{"compound": "C", "space_group": "Fd-3m", "system": "Be on C's site next to N on C's site", "method": "r2SCAN", "(1+/0) CTL above the VBM [eV]": -0.08, "(0/1−) CTL above the VBM [eV]": 0.88}
{"compound": "Ga2UCl6", "space_group": "#14", "method": "r²SCAN+U", "minimum uranium–chlorine bond distance d_min [Å]": 2.61, "minimum gallium–chlorine bond distance d_min [Å]": 2.82}
{"compound": "Au2HfBr6", "space_group": "C2/c", "method": "r²SCAN+rVV10", "principal component of the electric field gradient at the hafnium site [×10²¹ V/m²]": -6.89, "absolute value of the nuclear quadrupole coupling constant of hafnium [MHz]": 561, "highest ν_NQR(Hf) [MHz]": 120}
{"compound": "Zr2FeCo", "space_group": "#123", "method": "r2SCAN", "lightness (L*)": 77, "a* (CIELAB colour)": -1, "colour coordinate b*": 0.00, "metric chroma C*ab": 1}
{"compound": "Sr3Rh2Ga9", "space_group": "#71", "method": "r2SCAN", "Fermi-level DOS projected onto Sr 4d orbitals (per eV per Sr atom)": 0.29, "Fermi-level DOS projected onto Rh 4d orbitals (per eV per Rh atom)": 0.42, "Fermi-level DOS projected onto Ga 4s orbitals (per eV per Ga atom)": 0.038, "Fermi-level DOS projected onto Ga 4p orbitals (per eV per Ga atom)": 0.26}
{"compound": "RaCa4Te5", "space_group": "#12", "method": "r²SCAN+rVV10 shifted to the HSE06 gap", "real part of the refractive index for E ∥ b at 589 nm": 2.59, "refractive index at 589 nm in a direction 52° from the a axis": 2.60, "principal refractive index at 589 nm (axis inclined 22° to c)": 2.61}
{"compound": "ZnInGaTe2Se2", "space_group": "#1", "system": "300 K", "method": "r²SCAN+rVV10", "median heat-carrier MFP [nm]": 95, "median group speed of heat-conducting phonon modes [km/s]": 1.9, "median lifetime of the phonons responsible for heat conduction [ps]": 48}
{"compound": "YbP5", "space_group": "#4", "method": "r2SCAN", "worst-axis ρ0λ [×10⁻¹⁶ Ω m²]": 360, "spin polarization P of the electric current [%]": 19}
{"compound": "BaIn2TiF8", "space_group": "#10", "method": "r²SCAN+U", "energy separation ΔE to the next valence band [eV]": 0.99}
{"compound": "TlAgTiTe3", "space_group": "#11", "method": "r²SCAN+rVV10", "Tl 6s PDOS per atom integrated over occupied states": 1.9, "VBM-referenced center of mass of the occupied Tl 6s partial DOS [eV]": -5.43, "Tl 6p PDOS per atom integrated over occupied states": 1.1, "Ag 4d PDOS per atom integrated over occupied states": 9.8, "VBM-referenced center of mass of the occupied Ag 4d partial DOS [eV]": -4.97, "Ti 3d PDOS per atom integrated over occupied states": 2.8}
{"compound": "Ho0.508Y0.492N", "space_group": "#225", "system": "random substitutional alloy", "method": "HSE06", "remark": "4f levels left out", "computed direct gap Eg^dir [eV]": 1.46, "computed Eg bowing factor [eV]": -0.01}
{"compound": "SrAg2In", "space_group": "#216", "method": "PET-OMAD-S (machine-learned potential)", "remark": "without LO-TO splitting", "highest optical phonon frequency at Γ [cm-1]": 158}
{"compound": "MgHg2Zn2Te5", "space_group": "C2221", "method": "r2SCAN", "enthalpy of formation [eV atom⁻¹]": -0.50}
{"compound": "Ba3V2O3S4", "space_group": "#173", "system": "(10-11) surface, terminated by S over BaS, from the bulk band edges", "method": "r2SCAN", "E_vac − E_CBM [eV]": 3.60}
{"compound": "GdIr2", "space_group": "Fd-3m", "method": "r²SCAN, corrected for spin-orbit coupling", "enthalpy of formation [eV atom⁻¹]": -0.84, "lab value": "formation enthalpy -210 kJ/mol (powder, direct synthesis calorimetry)"}
{"compound": "TaV2Mn", "space_group": "#71", "method": "LDA", "mean atomic volume [Å3/atom]": 13.1}
{"compound": "SiBCNH3Cl5", "space_group": "#11", "method": "r²SCAN+rVV10 shifted to the HSE06 gap", "n∞": 1.67, "ε∞": 2.78, "n(589 nm)": 1.69, "birefringence Δn at long wavelengths": 0.070, "birefringence at 589 nm": 0.074, "reciprocal dispersive power": 51}
{"compound": "Ag2HgSiTe4", "space_group": "I-42m", "system": "holes", "method": "r²SCAN with spin–orbit coupling", "remark": "The undoped crystal's own electrons and holes change the coefficient by 10 μV/K or more up to 10¹⁸ per cm³ at 300 K, up to 10¹⁹ at 600 K and up to 10²⁰ at 900 K, and the second set's often at heavier doping and lower temperature too. Those values, of which some even have their sign reversed, hang on the gap, and on giving electrons and holes the same relaxation time. r2SCAN usually makes a gap too narrow. HSE06 gives these bands a gap of 0.48 eV", "Seebeck coefficient at 300 K and a carrier concentration of 1e+18 cm⁻³ [μV/K]": 160, "Seebeck coefficient at 300 K and a carrier concentration of 1e+19 cm⁻³ [μV/K]": 227, "Seebeck coefficient at 300 K and a carrier concentration of 1e+20 cm⁻³ [μV/K]": 103, "Seebeck coefficient at 300 K and a carrier concentration of 1e+21 cm⁻³ [μV/K]": 50}
{"compound": "Gd3Os2O10", "space_group": "#2", "method": "r2SCAN", "worst-axis ρ0λ [×10⁻¹⁶ Ω m²]": 257}
{"compound": "AgAl3As2Te2", "space_group": "P-4m2", "method": "HSE06", "computed direct gap Eg^dir [eV]": 1.66}
{"compound": "C13H14N2O", "space_group": "P-1", "method": "r²SCAN with spin–orbit coupling", "valence-band spin splitting Δv [meV]": 0.00, "VB spin-splitting coefficient α [eV Å]": 0.00, "conduction-band spin splitting [meV]": 0.00, "conduction-band spin-splitting coefficient α [eV Å]": 0.00}
{"compound": "CuGaGe", "space_group": "P4/nmm", "method": "PBEsol", "lowest q = 0 optical phonon frequency ν_opt (minus sign if imaginary) [cm-1]": 69.86, "ab-plane electron-phonon resistivity at 300 K [micro-ohm cm]": 13.95, "c-axis resistivity due to electron-phonon scattering at 300 K [micro-ohm cm]": 14.86, "electron-phonon interaction constant lambda": 0.748, "average distance an electron travels between collisions at 300 K [nm]": 7.224}
{"compound": "Ti2V2Rh", "space_group": "I4/mmm", "method": "r2SCAN", "reflectance at 450 nm [%]": 51, "reflectance at 550 nm [%]": 56, "reflectance at 633 nm [%]": 61, "reflectance at 650 nm [%]": 62}
{"compound": "C16H12K2O6", "space_group": "#14", "system": "S_O, defect on 4e at 0.42, 0.24, 0.42, at the chemical potentials of the phases the host would decompose to", "method": "r²SCAN+rVV10 with HSE06 band edges", "remark": "Its formation energy is below zero at every Fermi level, so either the crystal takes up this defect in bulk, or a competing phase that would limit it isn't listed", "energy of formation for net charge +1 with the electron chemical potential at the VBM [eV]": -0.07, "energy of formation for net charge 0 with the electron chemical potential at the VBM [eV]": -0.30}
{"compound": "SrRhCuSb2", "space_group": "#129", "method": "r2SCAN", "unscreened Drude ħω_p [eV]": 3.95, "minimum principal-axis bare plasma energy ħω_p,min [eV]": 1.64, "lowest plasmon energy [eV]": 13.78, "quasi-static Q_LSPR (−ε1/ε2) at 633 nm": 0.30, "opaque-surface solar absorptance α_sol [%]": 41, "visible light transmittance of a 10 nm film [%]": 42}
{"compound": "Ba2MgAsP", "space_group": "#36", "system": "n-type carriers", "method": "HSE06 with spin–orbit coupling", "Seebeck coefficient at 300 K and a carrier concentration of 1e+18 cm⁻³ [μV/K]": -409, "Seebeck coefficient at 300 K and a carrier concentration of 1e+19 cm⁻³ [μV/K]": -218, "Seebeck coefficient at 300 K and a carrier concentration of 1e+20 cm⁻³ [μV/K]": -70, "Seebeck coefficient at 300 K and a carrier concentration of 1e+21 cm⁻³ [μV/K]": -33}
{"compound": "Au3Ag4Pd2In3", "space_group": "#156", "method": "PBEsol", "average DOS within approximately ±0.4 eV of the Fermi level [states/eV per atom]": 0.331}
{"compound": "CaCdSn", "space_group": "#189", "system": "holes", "method": "r²SCAN with spin–orbit coupling", "remark": "The undoped crystal's own electrons and holes change the coefficient by 10 μV/K or more up to 10²⁰ per cm³ at 300 K, up to 10²⁰ at 600 K and up to 10²⁰ at 900 K, and the second set's often at heavier doping and lower temperature too. Those values, of which some even have their sign reversed, hang on the overlap, and on giving electrons and holes the same relaxation time. r2SCAN can close a real gap. HSE06 gives these bands no gap", "Seebeck coefficient at 900 K and a carrier concentration of 1e+18 cm⁻³ [μV/K]": -76, "Seebeck coefficient at 900 K and a carrier concentration of 1e+19 cm⁻³ [μV/K]": -75, "Seebeck coefficient at 900 K and a carrier concentration of 1e+20 cm⁻³ [μV/K]": -62, "Seebeck coefficient at 900 K and a carrier concentration of 1e+21 cm⁻³ [μV/K]": 56}
{"compound": "Y3Pt8In", "space_group": "#160", "method": "r2SCAN", "ratio of absorption cross-section to particle volume for a small sphere suspended in water at wavelengths of 400 to 700 nm [μm²/μm³]": 12, "ratio of absorption cross-section to particle volume for a small sphere suspended in water at wavelengths of 700 to 1350 nm [μm²/μm³]": 5.1}
{"compound": "MnGeAsO", "space_group": "#129", "method": "r²SCAN+rVV10", "remark": "has imaginary modes; without LO-TO splitting", "highest optical phonon frequency at Γ [cm-1]": 445}
{"compound": "Sc3Al", "space_group": "#139", "system": "keeping the Sc3Ga lattice", "method": "r2SCAN", "average DOS within approximately ±0.2 eV of the Fermi level [states/eV per atom]": 0.834, "average Fermi velocity [10⁵ m/s]": 1.863, "free-carrier plasma energy averaged over all directions [eV]": 2.171, "ωp (basal plane) [eV]": 2.252, "c-axis unscreened plasma energy [eV]": 1.999, "orientationally averaged ρλ figure of merit [10⁻¹⁶ Ω m²]": 30.58}
{"compound": "Zr4TaRu5", "space_group": "#123", "method": "r2SCAN", "enthalpy of formation [eV atom⁻¹]": -0.64}